Calculated properties

Compound; Symmetry; Case; Theory; Remark; Result; experiment
InRbO2; P6_3/mmc; -; r2SCAN+rVV10; -; net magnetic moment μ 0.00 μB/atom; -
Sc3In; -; (111) film, about 8 Å thick; DFT-PBEsol; -; "cell parameter a 6.300 angstrom; average nearest-neighbor distance 3.116 angstrom; z_max − z_min of the atomic positions 5.228 angstrom"; -
Hf3Ga2; P4/mbm; -; DFT-PBE; -; "ρ 11.54 g/cm³; energy above the lowest-energy combination of other phases 10 meV atom⁻¹; cohesive energy of the solid 5.34 eV/atom; electronic density of states at the Fermi level N(EF) 1.08 per eV per atom"; -
PCl3; Pnma; -; r2SCAN+D4; -; E_form -0.85 eV/atom; -
Ca2GeSiN4; Cm; -; r2SCANh; -; volume per atom 12.5 A^3/atom; -
HfSiC2; P-4m2; biaxially strained by +1.5% in the (001) plane, cell otherwise fixed; LAK; -; computed minimum direct band gap 0.418 eV; -
TaTiHoO6; Pna2_1; -; DFT-r2SCAN; -; ε(0) 40.6; TaTiHoO6 (phase not stated): static permittivity = 23.1 (ceramic, at microwave frequency)
zinc-blende GaP; -; (001)-plane biaxial strain: +0.5%; DFT-r2SCAN; -; conduction-band effective mass 0.33 m_e; unstrained GaP (F-43m): electron mass = 0.254 m_e
FeK3O4; I-42m; -; DFT-PBE; -; "ρ 2.38 g/cm³; energy above the lowest-energy combination of other phases 21 meV atom⁻¹; cohesive energy of the solid 3.91 eV/atom"; -
Hf2LaRbO6; R3; -; HSEsol; -; volume per atom 13.7 A^3/atom; -
Ta2PbO6; P-31m; -; DFT-HSE06; -; computed bandgap energy 3.93 eV; -
SmLiOSe; P4/nmm; -; DFT-PBE; 4f levels left out; computed bandgap energy 2.65 eV; -
TiP-type ZrAs; -; neutral vacant Zr site, 32-atom supercell, As-rich conditions; DFT-r2SCAN; -; formation enthalpy 0.30 eV; -
SnHf3C4; P-43m; -; PET-OMat-S (machine-learned potential); -; bulk modulus B0 137 GPa; -
α-B; R-3m; (10-10)-plane biaxial strain: -0.8%; PET-OMAD-S (machine-learned potential); -; volume per atom 7.1 A^3/atom; unstrained B (R-3m): volume = 7.32 Å³/atom (diffraction)
H2P2ZrO6; P-3m1; sheet, 2 layers; PBE+D3(BJ); -; E_vac − E_VBM 6.54 eV; -
CuNaSe; P4/nmm; -; r2SCAN+rVV10; -; "ρ 4.99 g/cm³; energy above the lowest-energy combination of other phases 37 meV atom⁻¹; cohesive energy of the solid 3.37 eV/atom"; -
LiZrGe; P-62m; -; DFT-r2SCAN; -; volume per atom 17.3 A^3/atom; -
Zr2PN; P6_3/mmc; -; PET-MAD, quasi-harmonic to first order (on a structure that the potential relaxed and DFT didn't); -; "αL (directional avg., 300 K, ML potential) 8.7 10⁻⁶/K; average coefficient of linear thermal expansion between 300 and 1000 K from a machine-learned interatomic potential 9.7 10⁻⁶/K; mean Grüneisen constant at 300 K using a machine-learned force field 1.73; linear thermal expansion coefficient along the a axis at 300 K from a machine-learning potential 9.4 10⁻⁶/K; linear thermal expansivity parallel to b at T = 300 K (machine-learned force field) 9.4 10⁻⁶/K; αc (300 K, MLIP) 7.3 10⁻⁶/K"; -
Rb2MoSe4; Pnma; -; r2SCAN+rVV10; -; E_form -0.97 eV/atom; -
In2Au; Fm-3m; (001)-plane biaxial strain: -2%; DFT-PBEsol; -; "ρph(300 K) in the ab plane 7.412 μΩ cm; c-axis resistivity due to electron-phonon scattering at 300 K 6.765 μΩ cm; electron-phonon coupling strength λ 0.380; electron mean free path at 300 K 16.35 nm"; unstrained In2Au (Fm-3m): resistivity = 6.3 μΩ cm (273 K)
V3NbTa2N6; P-6; (0001)-plane biaxial strain: +3%; DFT-r2SCAN; -; volume per atom 11.0 A^3/atom; -
ScLiGe2O6; Pmc2_1; -; DFT-r2SCAN; -; net magnetic moment μ 0.00 μB/atom; -
Ca2ThS3; P4/nmm; -; DFT-r2SCAN; -; "ρ 4.87 g/cm³; energy above the lowest-energy combination of other phases 21 meV atom⁻¹; cohesive energy of the solid 5.46 eV/atom; electronic density of states at the Fermi level N(EF) 0.29 per eV per atom"; -
Cu4Br3Cl; P-43m; -; PET-OMAD-S (machine-learned potential); -; volume per atom 20.9 A^3/atom; -
Ag7Mg; R-3m; -; DFT-r2SCAN; -; E_form -0.01 eV/atom; -
HfF4; I4/mmm; -; DFT-r2SCAN; -; E_form -3.94 eV/atom; HfF4 (C2/c): formation enthalpy = -1930 kJ/mol (298 K, fluorine bomb calorimetry)
Cd2Cs; Cmce; spin-restricted; DFT-r2SCAN; -; "ρ 4.98 g/cm³; cohesive energy of the solid 1.02 eV/atom; electronic density of states at the Fermi level N(EF) 0.447 per eV per atom"; -
GaCu2Ho2Si; P3m1; -; DFT-r2SCAN; -; "ρ 8.32 g/cm³; energy above the lowest-energy combination of other phases 26 meV atom⁻¹; electronic density of states at the Fermi level N(EF) 0.43 per eV per atom"; -
Ag2NaSb; Fm-3m; -; DFT-PBEsol; -; computed bandgap energy 0.00 eV; -
Al3Sc; Pm-3m; constrained to the ScPt3 lattice; DFT-r2SCAN; -; intrinsic resistivity at 300 K 4.7 μΩ cm; -
Sn2Co2CuAg3; Amm2; +1.5% [100] uniaxial strain; CHGNet 0.3.0 (machine-learned potential); -; "energy relative to the unstrained structure 0.919 meV atom⁻¹; uniaxial tensile stress (negative in compression) 1.165 GPa"; -